crystal	symmetry	case	theory	remark	result	measured
TiCrPt6	P63/mmc	-	r2SCAN meta-GGA	-	modulus of rigidity 92 GPa; tensile modulus 247 GPa	-
chalcopyrite AgAlSe2	I-42d	Si on Al's site, in the growth that favours it most	r2SCAN with HSE06 band edges	-	midgap formation energy 0.54 eV	-
Bi2Sr6AsP	P2_1/c	-	r2SCAN+rVV10	-	single-crystal elastic constant C11 47.7 GPa; single-crystal elastic constant C12 27.6 GPa; single-crystal elastic constant C13 21.0 GPa; single-crystal elastic constant C22 61.7 GPa; single-crystal elastic constant C23 21.3 GPa; single-crystal elastic constant C33 55.1 GPa	-
Co5Ir4	I4/mmm	-	r2SCAN meta-GGA	-	net magnetization 1.32 μ_B/atom	-
Sn2TlLiI6	R3	-	r2SCAN+rVV10	-	NN Li–I separation 2.99 Å; NN Sn–I separation 3.05 Å; NN Tl–I separation 3.38 Å	-
SnCu2TlF8	P-1	-	r2SCAN+U	-	net magnetization 0.08 μ_B/atom	-
SnAg2GeSe4	Pmn2_1	-	r2SCAN+rVV10	-	formation energy per atom -0.26 eV atom⁻¹	-
N2H8TiF5	Pnma	-	HSE06 hybrid DFT	-	calculated direct band gap 3.35 eV	-
Li5NAt2	Immm	-	r2SCAN meta-GGA	-	average Bader charge of Li 0.88 e; average Bader charge of N -2.51 e; average Bader charge of At -0.93 e	-
Au5Co4	I4/mmm	in the ferromagnetic phase	LDA (VWN)	-	mean density of states in a window of roughly ±0.4 eV centred on EF 1.121 states/eV per atom; spin polarization P close to the Fermi level -73.15 %; max. atomic spin moment ms 1.770 μ_B	-
C18H18Br2N2O2	P-1	at 1 GPa	sX-LDA	-	calculated band gap 3.94 eV	-
Pt2Co3Rh	P-3m1	(10-10)-oriented surface, 9.2 Å thick film	DFT (PBEsol)	-	calculated band gap 0.00 eV	-
tetragonal GaAgS2	-	(100) in-plane biaxial strain of +2.4%	DFT (PBEsol)	-	volume 21.2 Å³/atom	unstrained GaAgS2 (I-42d): volume 21.15 Å³/atom (diffraction)
Ga2RuLa6	P-62m	-	r2SCAN meta-GGA	-	single-crystal elastic constant C11 65.9 GPa; single-crystal elastic constant C12 44.4 GPa; single-crystal elastic constant C13 38.2 GPa; single-crystal elastic constant C33 71.5 GPa; single-crystal elastic constant C44 15.3 GPa	-
ZnCo2Zr6	Immm	-	r2SCAN meta-GGA	-	net magnetization 0.01 μ_B/atom	-
TiBi2CaO6	R3	-	MS1	-	calculated band gap 3.12 eV	-
ZnTi2Hf3	Cmmm	-	r2SCAN meta-GGA	-	net magnetization 0.00 μ_B/atom	-
InGaAlAs3	P63mc	-	rev-vdW-DF2	doubtful: the gap is so narrow that the bands may be crossed or inverted	calculated band gap 0.04 eV	-
AlMgGd3S7	P6_3	-	r2SCAN and HSE06	-	clamped-ion dielectric permittivity ε(∞) 5.95; lattice contribution to the permittivity ε_latt 9.30; refr. index 2.44; birefringence 0.009; optical reflectivity at photon energies below Eg 0.175; high-frequency polarizability α∞ 38.0 Å³ per formula unit	-
BiYO2F2	P-4m2	point defect V_Y (q = 0), in the yttrium-rich limit	r2SCAN meta-GGA	-	defect formation enthalpy ΔHf 10.64 eV	-
Pb3In2Zn2P4	P-3m1	-	r2SCAN meta-GGA	-	mass per unit volume 7.218 g/cm³; mean nearest-neighbour (NN) spacing 2.686 Å; a-axis lattice constant 4.024 Å; c lattice constant 18.14 Å; mean distance between the indium site and the 3 closest atoms 2.655 Å	-
In2ZnAg9	P4/mmm	-	r2SCAN meta-GGA	-	B0 96 GPa	-
omeiite (OsAs2)	Pnnm	-	optB88-vdW	-	volume 17.5 Å³/atom	volume 16.82 Å³/atom (diffraction)
PdI4Br	Amm2	-	r2SCAN+rVV10	-	volume 33.8 Å³/atom	-